First-principles data

We ran DFT-r2SCAN on U₄Os₇Be₆ (Im3̄m) and found that its theoretical density is 15.62 g/cc, its cohesive energy E_c is 6.13 eV per atom and its total density of states (TDOS) at E_F is 0.81 per eV per atom.
Experiment gives AuGa2 (Fm-3m) a band gap of 0 eV (CaF2 type, a metal, no gap). When fluorite-type AuGa₂ is calculated with revTPSS, the calculated VBM–CBM gap is 0.00 eV.
We ran r2SCAN+rVV10 on Cs2TeI6 (Fm-3m) and found that its energy required to release solid I is 0.34 eV per atom and its mass fraction released as I in the first step is 44.0 %.
We ran GFN1-xTB (tight binding) on B₂NP (P3m1) (+5.4% shear strain between [11-20] and [1-100]) and found that its strain energy E_s is 14.11 meV atom⁻¹ and its shear stress τ is 9.156 GPa.
We ran DFT-r2SCAN on Rb₂TlPdCl₅ (Pmma) and found that its theoretical density is 4.00 g/cc, its signed distance to the hull of all other phases (positive above) is 29 meV atom⁻¹ and its cohesive energy E_c is 3.08 eV per atom.
We ran DFT-HSE06 on NaLaMg4P4 (P2/c) and found that its calculated VBM–CBM gap is 1.82 eV.
We ran r2SCAN+U on RbV₃O₆ (P2₁/c) (remark: the magnetic order is undecided) and found that its largest atom-resolved magnetic moment is 1.40 Bohr magnetons, its μ_0M_s is 0.31 T and its energy of the lowest non-ferromagnetic order relative to the ferromagnetic state is 0.0 meV per magnetic atom.
Measurements on AgBi3S5 (C2/m) find a formation enthalpy of -323.4 kJ/mol, or -0.3724 eV/atom (298 K, EMF). When AgBi₃S₅ (C2/m) is calculated with DFT-PBE, the formation enthalpy is -0.32 eV per atom.
We ran DFT (LDA) on ordered Cs₀.₅Na₀.₅Au (P4/mmm) and found that its formation enthalpy is -0.17 eV per atom.
We ran DFT-PBE on lithium borohydride (Cc) and found that its volume is 8.5 Å³ per atom.
We ran a fit to the RPA's screening (on r2SCAN's bands) on LiAgBr₂ (I4₁/amd) and found that its range-separation parameter μ is 1.25 Å⁻¹.
We ran DFT-PBE on HfZr₂VN₄ (Pmm2) (+1.2% uniaxial strain along [010]) and found that its calculated VBM–CBM gap is 0.00 eV.
When hexagonal antiperovskite Ba₃BiN is calculated with DFT-r2SCAN, the ε_∞ is 9.73.
When ScCu₂Si₂ (I4/mmm) is calculated with DFT-PBEsol, the theoretical density is 5.305 g/cc, the mean distance to the closest neighbouring atom is 2.421 Å, the length of lattice vector a is 3.777 Å, the c is 10.01 Å and the ⟨d_NN⟩ (Cu site, 4-fold coordination) is 2.333 Å.
We ran GW (G0W0 from PBE) on AlBN₂ (R3m) and found that its calculated VBM–CBM gap is 4.59 eV.
When a two-dimensional crystal of SnZnS₂ is calculated with DFT-PBE, the length of lattice vector a is 3.867 Å and the height difference Δz between the highest and lowest atoms is 4.834 Å.
When LaSc(BO₃)₂ (R3̄c) is calculated with DFT-r2SCAN, the signed distance to the hull of all other phases (positive above) is 13 meV atom⁻¹.
We ran r2SCAN+rVV10 on CsTi2Bi2O (P4/mmm) and found that its volume is 25.9 Å³ per atom.
When La₅Sb₃ (P6₃/mcm) is calculated with DFT-PBE, the calculated VBM–CBM gap is 0.00 eV.
When YTi₆Cl₁₆ (P2/m) is calculated with r2SCAN+rVV10, the theoretical density is 2.95 g/cc, the signed distance to the hull of all other phases (positive above) is 25 meV atom⁻¹, the cohesive energy E_c is 4.41 eV per atom and the total density of states (TDOS) at E_F is 0.28 per eV per atom.
We ran DFT-PBEsol on B2 MgSc (Pm3̄m) and found that its mean density of states in a window of roughly ±0.2 eV centred on E_F is 1.236 states/eV per atom, its average electron speed at the Fermi level is 3.171 10⁵ m/s, its polarization-averaged intraband plasma energy is 4.274 eV and its bulk resistivity × MFP, directional mean is 10.02 10⁻¹⁶ Ω m².
We ran HSE06+D3 on Nb6Mo3O18(SeO3)4(SeO4)2 (C2) and found that its volume is 14.0 Å³ per atom.
When BeMnCl4 (Cmcm) is calculated with r2SCAN+U+rVV10, the calculated smallest valence-to-conduction band separation at the same k-point is 4.14 eV.
We ran DFT-PBE on PdPtSi (P6̄2m) and found that its incompressibility is 196 GPa.
We ran PBEsol on HSE06 bands with spin–orbit coupling on antifluorite potassium sulfide (at 6 GPa) and found that its spherically averaged electron mobility μ_n (300 K) is 87.02 cm2/V·s.
When α-LiAlO2 (R-3m) (+1.6% biaxial strain in the (11-20) plane) is calculated with DFT-PBEsol, the incompressibility is 132 GPa.
We ran r2SCAN+rVV10 on BaRuPdSb₂ (I4̄m2) (no spin) and found that its volume is 24.9 Å³ per atom.
When CaMg₄Ge₃ (P4/mmm) is calculated with DFT-r2SCAN, the maximum phonon frequency ω_max at the Gamma point (no NAC) is 306 cm-1, the frequency of the lowest-lying optical mode is 50 cm-1 and the Ca vibrational wavenumber (in phase with its own images) is 107 cm-1.
We ran DFT-PBE on hexagonal tantalum diboride and found that its resistivity–mean free path product in the basal plane is 5.869 10⁻¹⁶ Ω m² and its ρλ figure of merit for c-axis transport is 5.682 10⁻¹⁶ Ω m².
When MnNi₄Be₂Bi (P4/nmm) is calculated with r2SCAN+rVV10, the theoretical density is 8.54 g/cc, the cohesive energy E_c is 4.44 eV per atom and the total density of states (TDOS) at E_F is 0.28 per eV per atom.
In the lab, Na2Mn3Cl8 (R-3m) shows a volume of 24.19 Å³/atom (diffraction). When Na2Mn3Cl8 (R-3m) (compare: mixture) is calculated with DFT (LDA), the volume V calculated within the local density approximation (LDA) is 21.82 Å³ per atom, the E_f (LDA) is -1.305 eV per atom and the largest magnetic moment on any atom from DFT-LDA is 4.24 Bohr magnetons.
When Li₃CoMnO₅ (C2/m) is calculated with harmonic phonons (r2SCAN+U, with PBEsol+U's Born charges), the lowest optical phonon frequency at Γ from r2SCAN+U (negative if imaginary) is 195 cm-1, the r2SCAN+U wavenumber of the highest optical mode at Γ excluding the non-analytical term is 667 cm-1, the lowest vibrational frequency among modes that double the unit cell (r2SCAN with Hubbard U, negative for an unstable mode) is 90 cm-1, the wavenumber of the largest imaginary mode at the r²SCAN+U level (written as negative, 0 if absent) is 0 cm-1, the highest lattice vibrational frequency from r2SCAN with a Hubbard U correction is 716 cm-1 and the average vibrational frequency from r2SCAN with a Hubbard U correction is 423 cm-1.